DFT results

CuMnVO4 (Cmcm, orthorhombic) was studied in r²SCAN+U+rVV10, quasi-harmonic to first order, at constant pressure, with the electrons' part, if any, where its r2SCAN+U isobaric heat capacity at room temperature equals 138.6 J/(mol K).

Within r²SCAN+U, quasi-harmonic to first order, at constant pressure, with the electrons' part, if any, manganese fluorosilicate (MnSiF6) (R-3, rhombohedral) is found to have a r2SCAN+U isobaric heat capacity at room temperature of 153.6 J/(mol K).

Within r²SCAN+U, quasi-harmonic to first order, at constant pressure, with the electrons' part, if any, NiPtF6 (R-3) is found to have a r2SCAN+U isobaric heat capacity at room temperature of 163.2 J/(mol K).

MgV2O5 (Cmcm, orthorhombic) was studied in r²SCAN+U, quasi-harmonic to first order, at constant pressure, with the electrons' part, if any, where its r2SCAN+U isobaric heat capacity at room temperature equals 144.8 J/(mol K).

chromium borate (CrBO3) (Pnma, orthorhombic) was studied in r²SCAN+U, quasi-harmonic to first order, at constant pressure, with the electrons' part, if any, where its r2SCAN+U isobaric heat capacity at room temperature equals 75.0 J/(mol K).

Within r²SCAN+U, quasi-harmonic to first order, at constant pressure, with the electrons' part, if any, Na4NiO4 (P-1, triclinic) is found to have a r2SCAN+U isobaric heat capacity at room temperature of 193.5 J/(mol K).

Within r²SCAN+U, quasi-harmonic to first order, at constant pressure, with the electrons' part, if any, MgMn2(PO4)2 (P-1, triclinic) is found to have a r2SCAN+U isobaric heat capacity at room temperature of 220 J/(mol K).

Within r²SCAN+U, quasi-harmonic to first order, at constant pressure, with the electrons' part, if any, calcite-type iron borate (FeBO3) (R-3c, rhombohedral) is found to have a r2SCAN+U isobaric heat capacity at room temperature of 78.5 J/(mol K).

Bi2FeGaO6 (P1, triclinic) was studied in r²SCAN+U, quasi-harmonic to first order, at constant pressure, with the electrons' part, if any, where its r2SCAN+U isobaric heat capacity at room temperature equals 201 J/(mol K).

MgRh2TiO6 (R3, rhombohedral) was studied in r²SCAN+U, quasi-harmonic to first order, at constant pressure, with the electrons' part, if any, where its r2SCAN+U isobaric heat capacity at room temperature equals 184 J/(mol K).

Experimentally, CuCrO2 (R-3m) has a heat capacity of 76.52 J/(mol K) (powder, 298.15 K, DSC and drop calorimetry). Within r²SCAN+U, quasi-harmonic to first order, at constant pressure, with the electrons' part, if any, 2H-cuprous chromite (CuCrO2) is found to have a r2SCAN+U isobaric heat capacity at room temperature of 74.8 J/(mol K).

hexagonal indium manganite (MnInO3) (P6_3cm, hexagonal) was studied in r²SCAN+U, quasi-harmonic to first order, at constant pressure, with the electrons' part, if any, where its r2SCAN+U isobaric heat capacity at room temperature equals 98.5 J/(mol K).

Measurements on CuFeO2 (R-3m) find a heat capacity of 19.13 cal/(mol K) (298 K). delafossite cuprous ferrite (CuFeO2) (R-3m, rhombohedral) was studied in r²SCAN+U, quasi-harmonic to first order, at constant pressure, with the electrons' part, if any, where its r2SCAN+U isobaric heat capacity at room temperature equals 79.6 J/(mol K).